Simulation summary

| compound | symmetry | case | functional | remark | result | lab value |
|---|---|---|---|---|---|---|
| tetragonal AlPt2 | I4/mmm | - | GGA-PBEsol | - | near-Fermi-level density of states (DOS, window half-width ≈ 0.2 eV) 0.352 states/eV per atom; mean Fermi speed 8.759 10⁵ m/s; GH 71.06 GPa; Young's modulus E in the Hill approximation 193.2 GPa; Poisson's ratio (Hill) 0.360; longitudinal sound speed in the polycrystalline material 4.495 km/s | - |
| trigonal AsF6KNi | P3 | - | r2SCAN+U | - | hull distance 139 meV per atom; D_calc 3.40 g/cm^3 | - |
| trigonal F6GeK2 | P-3m1 | - | r²SCAN | - | band center of the strongest IR absorption 592 cm⁻¹; infrared intensity IIR of the strongest IR-active phonon 567 km/mol; summed IR intensity ΣI_IR 1631 km/mol; highest infrared-active longitudinal optical mode frequency 646 cm⁻¹ | - |
| tetragonal AuPd2Sc3 | P4/mmm | same cell size and shape as Sc3Pd2Cu | r2SCAN+rVV10 | - | theoretical energy band gap 0.0 eV | - |
| orthorhombic MgPt2Sc2 | Immm | - | r²SCAN | - | density of states at the Fermi level with spin-orbit coupling 0.80 per eV per atom; cohesive energy per atom with spin-orbit coupling (SOC) 5.06 eV/atom | - |
| tetragonal Co2Ge3Zr | I4/mmm | -3% biaxial strain parallel to (001) | PET-OMat-S (machine-learned potential) | - | E_strain 18.41 meV per atom; mean in-plane stress σ∥ (positive = tensile) -6.492 GPa | - |
| U2Mo3Ge4 | P21/c | - | r²SCAN | - | number of 4s electrons per germanium atom in filled states 1.2; germanium 4s band centre (filled states only, Fermi level at zero) -9.24 eV; number of 4p electrons per germanium atom in filled states 2.6; germanium 4p band centre (filled states only, Fermi level at zero) -3.39 eV | - |
| orthorhombic Sr2Ge | Pnma | (001) surface, ending in Sr over Ge | r²SCAN | - | out-of-plane displacement of outer strontium atoms (positive away from the slab centre) -0.08 Å | - |
| cubic CuIrRhSn | F-43m | - | r²SCAN | - | interband contribution to ε2 at 3 eV 12; interband contribution to ε2 at 5 eV 5.5 | - |
| rhombohedral S4Sc5Se | R-3m | - | r2SCAN+rVV10 | - | B0 105 GPa | - |
| monoclinic Ba2F6OTi | Cc | - | r²SCAN | signs depend on the cell's orientation | piezoelectric strain coefficient d31 -0.6 pC/N; piezoelectric strain coefficient d32 -3.5 pC/N; piezoelectric strain coefficient d33 6.9 pC/N; piezoelectric strain coefficient d35 -8.9 pC/N | - |
| orthorhombic Br3ClGeK2 | Immm | - | BEEF-vdW | - | frequency of the lowest Γ-point optical mode (negative values denote imaginary frequencies) -113.3 cm⁻¹ | - |
| tetragonal Cl5Cs2ORe | I4mm | - | r2SCAN+rVV10 | - | electron band mass 4.90 m_0 | - |
| rhombohedral S2Ti | R-3m | Ta-for-Ti substitution (Ta(Ti)), at the allowed chemical potentials that minimize its formation energy | r2SCAN+rVV10 with HSE06 band edges | - | charge-state +1 formation energy (EF at the VB maximum) -0.21 eV; charge-state 0 formation energy (EF at the VB maximum) 0.44 eV | - |
| monoclinic CdCl8IrNa2 | P2/m | - | r2SCAN+rVV10 | - | average Bader charge of Na 0.88 e; average Bader charge of Cd 1.21 e; average Bader charge of Ir 1.28 e; average Bader charge of Cl -0.53 e | - |
| orthorhombic AuMgPd | Cmcm | - | r²SCAN | - | B0 119 GPa | - |
| K2GeAs2 | Ibam | As vacancy | r2SCAN+rVV10 with HSE06 band edges | - | emission linewidth at 300 K for hole capture by the -1 charge state 0.28 eV | - |
| Ca2BiGaO6 | P21/c | - | r²SCAN | - | DOS effective mass md* of the conduction band 0.62 m_0; NC (300 K) 1.2e+19 per cm³; splitting between the lowest and second-lowest conduction bands 1.43 eV; valence-band hole effective mass 3.9 m_0; valence-band density-of-states effective mass 6.5 m_0; 300 K effective density of valence-band states NV 4.2e+20 per cm³ | - |
| AgGeSbO5 | C2/c | - | r²SCAN | - | DOS effective mass md* of the conduction band 0.32 m_0; NC (300 K) 4.4e+18 per cm³; splitting between the lowest and second-lowest conduction bands 3.20 eV; valence-band hole effective mass 6.9 m_0; valence-band density-of-states effective mass 6.8 m_0; 300 K effective density of valence-band states NV 4.4e+20 per cm³ | - |
| orthorhombic HfO4Ti | Cmmm | - | r2SCAN shifted to the HSE06 gap | - | static refractive index n(0) 2.23; high-frequency dielectric constant ε∞ 4.95; real part of the complex refractive index at 589 nm 2.30; optical birefringence (λ → ∞) 0.170; birefringence at a wavelength of 589 nm 0.185; Abbe number (νd) 23 | HfO4Ti (orthorhombic, Pbcn): refractive index 2.08 (film, at 550 nm, as deposited, XPS Hf:Ti 0.48:0.52) |
| BaHN | Cmcm | - | HSE | - | theoretical energy band gap 2.4 eV | - |
| trigonal AlCo2Sn2 | P-3m1 | -1% biaxial strain parallel to (10-10) | PBEsol+DMFT | - | maximum PM-phase persistent d-shell moment 0.082 Bohr magnetons; largest unscreened (instantaneous) d-shell local moment 1.320 Bohr magnetons; QP mass enhancement 1.288 | - |
| orthorhombic BaSn5 | Immm | - | r²SCAN | - | reflectance at 450 nm 71 %; reflectance at 550 nm 71 %; reflectance at 633 nm 71 %; reflectance at 650 nm 71 % | - |
| tetragonal Ag4As3Ba2Bi | P-4m2 | - | r2SCAN+rVV10 | metallic, and in good metals electrons carry most of the heat | B/G 2.82; longitudinal wave speed cL 3.50 km/s; transverse elastic wave velocity vt 1.72 km/s; average sound velocity 1.93 km/s; Debye temperature (ΘD) 198 K; theoretical minimum κL 0.46 W/m-K | - |
| triclinic C22H22N4NiO4 | P-1 | - | r2SCAN+rVV10 | - | magnetic moment at the Ni site 1.64 Bohr magnetons | - |
| monoclinic ClPr3S8Si2 | C2/c | - | r²SCAN | - | average QTAIM atomic volume of Pr 19.8 Å³; average QTAIM atomic volume of Si 5.2 Å³; average QTAIM atomic volume of S 28.3 Å³; average QTAIM atomic volume of Cl 33.5 Å³ | - |
| rhombohedral PPbSc2 | R-3m | - | r2SCAN+rVV10 | - | theoretical energy band gap 0.0 eV | - |
| AgZnInTe3 | Cm | - | strained cells' levels (r2SCAN, without spin-orbit coupling) | - | deformation potential constant E1 for electrons 5.7 eV | - |
| triclinic La2O7Si2 | P1 | Zr-for-La substitution (Zr(La)), at (0.31, 0.0, 0.49), Wyckoff 1a | r2SCAN with HSE06 band edges | further charges may be stable | ZPL (h⁺ capture at q = 0) 4.96 eV; structural relaxation energy after a defect of charge 0 captures a hole 1.10 eV; mean energy of the phonons coupled to hole capture by a centre of charge 0 69 meV; lower bound on the Huang–Rhys factor S for hole capture in charge state 0 16.0; classical hole capture barrier from the configuration coordinate diagram (initial charge 0) 3.37 eV; luminescence peak if a centre of charge 0 captures a hole radiatively 3.86 eV | - |
| tetragonal HfMgO6W | P4_2nm | evaluated at temperature T = 300 K | r²SCAN | - | ω at 50% κph accumulation 65 cm⁻¹; ω at 90% κph accumulation 186 cm⁻¹ | - |
| ClK | - | - | vdW-DF-cx | - | average volume per atom 31 Å³/atom | volume 31.15 Å³/atom (diffraction) |
| Ba2Mg2P2O | I4/mmm | - | r²SCAN | - | ΔEf -1.6 eV/atom | - |